Computed values

Crystal & Symmetry & Theory & Result & experiment \\
\hline
IrV3Nb2 & P63/mmc, No. 194 & r²SCAN & convex hull distance ΔE_hull 27 meV per atom; atomisation energy per atom 6.04 eV atom⁻¹; DOS at EF 0.89 per eV per atom; band-structure Sommerfeld coefficient γ_band 12.66 mJ/(mol K²); mass per unit volume 9.67 g/cc; DFT+SOC formation energy -0.383 eV atom⁻¹ & - \\
Pd3NdS4 & Pm-3n, No. 223 & r²SCAN & isochoric heat capacity CV at T = 50 K 56.0 J/(mol K); isochoric heat capacity CV at T = 100 K 111.2 J/(mol K); isochoric heat capacity CV at T = 200 K 164.8 J/(mol K); isochoric heat capacity CV at T = 298 K 182.4 J/(mol K); isochoric heat capacity CV at T = 600 K 195.2 J/(mol K); isochoric heat capacity CV at T = 1000 K 197.6 J/(mol K) & - \\
6H-zinc selenide (ZnSe) & P63mc, No. 186 & r²SCAN & isochoric heat capacity CV at T = 50 K 16.4 J/(mol K); isochoric heat capacity CV at T = 100 K 33.2 J/(mol K); isochoric heat capacity CV at T = 200 K 44.4 J/(mol K); isochoric heat capacity CV at T = 298 K 47.4 J/(mol K); isochoric heat capacity CV at T = 600 K 49.2 J/(mol K); isochoric heat capacity CV at T = 1000 K 49.6 J/(mol K) & ZnSe (F-43m): heat capacity 49 J/(mol K) (300 K) \\
CrP2Se6 & R3 & r2SCAN+rVV10 & S_vib(50 K) 45.0 J/(mol K); S_vib(100 K) 119.7 J/(mol K); S_vib(200 K) 233.1 J/(mol K); S_vib(298 K) 311.4 J/(mol K); S_vib(600 K) 459.9 J/(mol K); S_vib(1000 K) 573.3 J/(mol K) & - \\
YFe4Ge6 & I-42m & r²SCAN & convex hull distance ΔE_hull 108 meV per atom; atomisation energy per atom 4.31 eV atom⁻¹; DOS at EF 0.09 per eV per atom; band-structure Sommerfeld coefficient γ_band 2.4 mJ/(mol K²); mass per unit volume 7.35 g/cc & - \\
LaNi2AsN & Cmcm & PBEsol+DMFT & linear specific heat coefficient γ 11.000 mJ/(mol K²) & - \\
CrRhPt & C2/m & r²SCAN & convex hull distance ΔE_hull 33 meV per atom; atomisation energy per atom 5.15 eV atom⁻¹; DOS at EF 0.64 per eV per atom; band-structure Sommerfeld coefficient γ_band 4.56 mJ/(mol K²); mass per unit volume 13.87 g/cc; DFT+SOC formation energy -0.278 eV atom⁻¹ & - \\
FeZr3Hf3Sb2 & P-62m, No. 189 & PBEsol+DMFT & linear specific heat coefficient γ 27.891 mJ/(mol K²) & - \\
BiAu3Sr2 & Fmmm, No. 69 & r²SCAN & convex hull distance ΔE_hull 34 meV per atom; atomisation energy per atom 3.48 eV atom⁻¹; DOS at EF 0.30 per eV per atom; band-structure Sommerfeld coefficient γ_band 4.26 mJ/(mol K²); mass per unit volume 9.72 g/cc; DFT+SOC formation energy -0.772 eV atom⁻¹ & - \\
Fe2Pt3Zn & P4/mmm & r²SCAN & convex hull distance ΔE_hull 5 meV per atom; atomisation energy per atom 5.07 eV atom⁻¹; DOS at EF 0.46 per eV per atom; band-structure Sommerfeld coefficient γ_band 6.48 mJ/(mol K²); mass per unit volume 15.07 g/cc; DFT+SOC formation energy -0.413 eV atom⁻¹ & - \\
BaSbAsO6 & P312, No. 149 & r²SCAN & isochoric heat capacity CV at T = 50 K 30.6 J/(mol K); isochoric heat capacity CV at T = 100 K 66.6 J/(mol K); isochoric heat capacity CV at T = 200 K 126.0 J/(mol K); isochoric heat capacity CV at T = 298 K 163.8 J/(mol K); isochoric heat capacity CV at T = 600 K 205.2 J/(mol K); isochoric heat capacity CV at T = 1000 K 216.9 J/(mol K) & - \\
Ag6Ba12N & R-3, No. 148 & r²SCAN & convex hull distance ΔE_hull 55 meV per atom; atomisation energy per atom 2.65 eV atom⁻¹; DOS at EF 0.66 per eV per atom; band-structure Sommerfeld coefficient γ_band 29.4 mJ/(mol K²); mass per unit volume 4.67 g/cc & - \\
thortveitite-type cadmium pyrovanadate (Cd2V2O7) & - & r²SCAN & linear CTE α_avg (300 K) 3.608 10⁻⁶/K; average Grüneisen parameter at 300 K 0.453; Cp(300 K) 208.3 J/(mol K); entropy at 298.15 K 250.1 J/(mol K) & heat capacity 223 J/(mol K) (320 K, differential scanning calorimetry) \\
PdIr3Ge4 & Pm, No. 6 & r²SCAN & convex hull distance ΔE_hull 0.0 meV per atom; atomisation energy per atom 5.51 eV atom⁻¹; DOS at EF 0.28 per eV per atom; band-structure Sommerfeld coefficient γ_band 5.36 mJ/(mol K²); mass per unit volume 12.86 g/cc; DFT+SOC formation energy -0.371 eV atom⁻¹ & - \\
Zn5PdTi4 & P4/mmm, No. 123 & r²SCAN & convex hull distance ΔE_hull 63 meV per atom; atomisation energy per atom 3.31 eV atom⁻¹; DOS at EF 0.39 per eV per atom; band-structure Sommerfeld coefficient γ_band 9.3 mJ/(mol K²); mass per unit volume 6.88 g/cc & - \\
NiZnTe & R3m, No. 160 & r2SCAN+rVV10 & convex hull distance ΔE_hull 72 meV per atom; atomisation energy per atom 3.32 eV atom⁻¹; DOS at EF 0.56 per eV per atom; band-structure Sommerfeld coefficient γ_band 3.93 mJ/(mol K²); mass per unit volume 7.24 g/cc; DFT+SOC formation energy -0.281 eV atom⁻¹ & - \\
AgLuSe2 & P212121, No. 19 & r²SCAN & isochoric heat capacity CV at T = 50 K 49.2 J/(mol K); isochoric heat capacity CV at T = 100 K 79.2 J/(mol K); isochoric heat capacity CV at T = 200 K 93.6 J/(mol K); isochoric heat capacity CV at T = 298 K 96.8 J/(mol K); isochoric heat capacity CV at T = 600 K 99.2 J/(mol K); isochoric heat capacity CV at T = 1000 K 99.6 J/(mol K) & - \\
Al3Zr5Sc & P63/mcm, No. 193 & r²SCAN & convex hull distance ΔE_hull 18 meV per atom; atomisation energy per atom 5.19 eV atom⁻¹; DOS at EF 0.72 per eV per atom; band-structure Sommerfeld coefficient γ_band 15.30 mJ/(mol K²); mass per unit volume 5.20 g/cc & - \\
LaRuSi & P4/nmm & PBEsol+DMFT & linear specific heat coefficient γ 5.250 mJ/(mol K²) & - \\
InPd5As & P4/mmm, No. 123 & r²SCAN & convex hull distance ΔE_hull 0.0 meV per atom; atomisation energy per atom 4.21 eV atom⁻¹; DOS at EF 0.15 per eV per atom; band-structure Sommerfeld coefficient γ_band 2.52 mJ/(mol K²); mass per unit volume 10.6 g/cc & - \\
PaTl2I2Cl4 & C2/m, No. 12 & r2SCAN+rVV10 & isochoric heat capacity CV at T = 50 K 138.6 J/(mol K); isochoric heat capacity CV at T = 100 K 184.5 J/(mol K); isochoric heat capacity CV at T = 200 K 210.6 J/(mol K); isochoric heat capacity CV at T = 298 K 217.8 J/(mol K); isochoric heat capacity CV at T = 600 K 223.2 J/(mol K); isochoric heat capacity CV at T = 1000 K 224.1 J/(mol K) & - \\
Al3Pt2MgLa2 & Cm, No. 8 & r²SCAN & convex hull distance ΔE_hull 26 meV per atom; atomisation energy per atom 4.89 eV atom⁻¹; DOS at EF 0.79 per eV per atom; band-structure Sommerfeld coefficient γ_band 14.88 mJ/(mol K²); mass per unit volume 7.36 g/cc; DFT+SOC formation energy -0.924 eV atom⁻¹ & - \\
Ni3AlSi2 & P-3m1 & r²SCAN & convex hull distance ΔE_hull 88 meV per atom; atomisation energy per atom 4.94 eV atom⁻¹; DOS at EF 0.22 per eV per atom; band-structure Sommerfeld coefficient γ_band 3.12 mJ/(mol K²); mass per unit volume 6.47 g/cc & - \\
CoGd6Te2 & P-62m, No. 189 & PBEsol+DMFT & linear specific heat coefficient γ 18.234 mJ/(mol K²) & - \\